| Crystal | Space group | Case | Theory | Remark | Result | experiment |
|---|---|---|---|---|---|---|
| HgRhF6 | R-3, #148 | - | DFT (r2SCAN) | - | energy above the hull (EAH) 0.0 meV per atom; cohesive energy Ec 3.07 eV per atom; crystallographic density Dx 6.19 g/cc; E_form (SOC) -1.672 eV per atom | - |
| BaMgInSn2 | I-4m2, #119 | - | DFT (r2SCAN) | - | elastic tensor component C11 66.6 GPa; elastic tensor component C12 19.6 GPa; elastic tensor component C13 32.3 GPa; elastic tensor component C33 56.1 GPa; elastic tensor component C44 9.3 GPa; elastic tensor component C66 19.8 GPa | - |
| rhombohedral lithium tantalate | - | interstitial fluorine (F_i) diffusion, charge state -1 | DFT (r2SCAN) | this method missed its lab check | migration energy for three-dimensional diffusion 0.58 eV | - |
| KLiAgCl3 | P21/m, #11 | - | r2SCAN+rVV10 | - | volume per atom 23.1 Å3/atom | - |
| Rb2LiYSb2 | Ibam | - | r2SCAN+rVV10 | - | mh* (∥ a) 0.53 m0; m*h,∥c 0.59 m0; hole mass along the b-axis 7.2 m0 | - |
| ZrNbGa | P4/nmm, #129 | - | SevenNet-l3i5 (machine-learned potential) | - | lowest zone-centre optic mode frequency (negative when imaginary) 82.64 1/cm | - |
| Y3AgCu2 | P4/mmm | (110) surface, 7.4 Å film | DFT (r2SCAN) | - | average nearest-neighbor distance ⟨dNN⟩ 2.932 Å; vertical distance between the film's topmost and bottommost nuclei 5.001 Å; separation of the closest pair of atoms 2.808 Å | - |
| Nb3VAu2 | P-1 | - | MS-B86bl | doubtful: it includes the strain energy of another functional's geometry | energy difference ΔE with respect to the Amm2 ordered configuration 3.822 meV per atom | - |
| spiroffite (Mn2Te3O8) | - | - | r2SCAN+U | - | electron effective mass m* 1.50 m0 | - |
| BaRh2AsP | Cmcm | - | DFT (r2SCAN) | - | maximum ρλ over the transport axes 29.1 ×10⁻¹⁶ Ω m² | - |
| h-ferroferric oxide | Cmcm, #63 | P = 15 GPa | DFT (r2SCAN) | not the ground state | volume per atom 9.2 Å3/atom | Fe3O4 (Fd-3m) at ambient pressure: volume = 10.54 Å³/atom (12 K, diffraction) |
| SrInGeH | P3m1, #156 | - | AM05 | - | volume per atom 21.3 Å3/atom | - |